r2SCAN gives CrN4Sr3 [No. 62] a volume of 15.7 Å³ per atom. When CrN4Sr3 (Pbca) is measured, the volume is 17.02 Å³/atom (293 K, diffraction).